Simulation summary

crystal & symmetry & system & method & calculated energy gap [eV] & observed \\
\hline
FOSc & Pca2_1 & - & DFT (r2SCAN) & 5.01 & - \\
IOY & P4/nmm & two-dimensional crystal, 2-layer stack & vdW-DF-C09 & 3.40 & - \\
GeSSeSn & Pm & - & rVV10 & 0.68 & - \\
Cs3Mo2Br9 & P63/mmc & - & r2SCAN+rVV10 & 2.28 & - \\
chalcopyrite As2MgSi & - & - & r2SCAN+rVV10 & 1.45 & optical gap 1.83 eV (at an unstated temperature) \\
CaMnSb2Sr & Cc & - & hybrid DFT (HSE06) & 1.14 & - \\
zinc-blende CdS & - & +2.4% isotropic strain within the (001) plane & WC & 0.84 & unstrained CdS (sphalerite, F-43m): band gap 2.4 eV \\
ZnO & F-43m & - & hybrid DFT (HSE06) & 2.39 & band gap 3.27 eV (zinc blende) \\
P2S6Zn2 & C2/m & - & HSEsol & 3.17 & optical gap 3.4 eV \\
HNbO4V & Cc & - & r2SCAN+rVV10 & 0.26 & - \\
BC2N & R3m & - & DFT (r2SCAN) & 4.17 & BC2N (phase not stated): band gap 2.1 eV (indirect, high-resolution EELS) \\
half-Heusler NiSnZr & F-43m & - & TPSS & 0.45 & band gap 0.5 eV (half-Heusler, single crystal, angle-resolved photoemission spectroscopy) \\
CCdN2 & R-3m & - & DFT (r2SCAN) & 2.76 & - \\
ScGe2SbTe5 & P3m1 & - & hybrid DFT (HSE06) & 0.65 & - \\
AuCoF6 & I4/m & - & r2SCAN+U & 1.65 & - \\
SiCl3 & C2/m & +4.5% shear strain between [010] and [100] & r2SCAN+rVV10 & 5.37 & - \\
Cl6IScZr2 & P312 & - & hybrid DFT (HSE06) & 0.33 & - \\
PbCN2 & R-3m & - & DFT (LDA) & 0.81 & - \\
BaMo2O8Pb & I-4 & - & DFT (LDA) & 3.04 & - \\
Al2PSb & P-4m2 & +1.5% [001] uniaxial strain, lateral dimensions fixed & hybrid DFT (HSE06) & 1.18 & - \\
Pd3CoSe2Te2 & P3m1 & +2.4% biaxial strain in the (0001) plane, other dimensions held & DFT (PBE) & 0.00 & - \\
O6PdTeTi & P312 & - & DFT (r2SCAN) & 1.66 & - \\
rock-salt PbTe & Fm-3m & - & PBE0 & 1.86 & band gap 0.29 eV (powder, diffuse reflectance) \\
α-BH4Na & F-43m & - & hybrid DFT (HSE06) & 7.89 & - \\